DFT results

Calculations on BaAs8 [P-1] with HSE yield a computed band-gap energy of 0.93 eV. With HSE, we obtain for BeCu2ZrS4 [I-42m] a computed band-gap energy of 2.26 eV. Calculations on Rb2SnAs2 [Ibam] with HSE yield a computed band-gap energy of 1.58 eV. Calculations on a (001)-oriented surface of BaSi2 (barium silicide) [P4_332] (film 8.3 angstroms in thickness) with sX-LDA yield a computed band-gap energy of 0.00 eV. As measured, bulk BaSi2 (phase not stated) has a band gap of 1.3 eV (approximate value). Calculations on Na2UHf2Se6 [C2/m] with HSE yield a computed band-gap energy of 0.00 eV. With HSE, we obtain for Sc3FeO6 [Cmc21] (spins ferromagnetic) a computed band-gap energy of 3.89 eV. With GGA-PBEsol, we obtain for NaSrInF6 [P312] (under an applied pressure of 2.5 GPa) a computed band-gap energy of 5.64 eV. Calculations on the KCrOsO6(11-20) surface [P312] (film 7.6 angstroms in thickness) with DFT-LDA (remark: not the ground state) yield a computed band-gap energy of 0.40 eV. With r²SCAN, we obtain for YbTaF7 [P21/m] a computed band-gap energy of 0.35 eV. With HSE, we obtain for C28H18N4O4S4 [P-1] a computed band-gap energy of 1.89 eV. Calculations on TiMoCo2Ge2 [P-4m2] with DD-r2SCANH with spin-orbit coupling yield a computed band-gap energy of 0.59 eV. Calculations on Y2Ag3GeTe6 [C2/m] with r2SCAN+rVV10 yield a computed band-gap energy of 0.00 eV. Calculations on Ga2CrS4 [P-1] with HSE yield a computed band-gap energy of 0.88 eV. With PBEsol with ACBN0's U's, we obtain for SrHfO3 (strontium hafnium oxide) [Pnma] (geometry: r2SCAN) a computed band-gap energy of 6.28 eV. Experimentally, SrHfO3 (Pnma) has a band gap of 6.1 eV (film, spectroscopic ellipsometry). Calculations on Sr2YRhO6 [Fm-3m] with HSE yield a computed band-gap energy of 0.84 eV. With HSE, we obtain for NaLiCa4Sb2O2 [P2/m] a computed band-gap energy of 1.68 eV.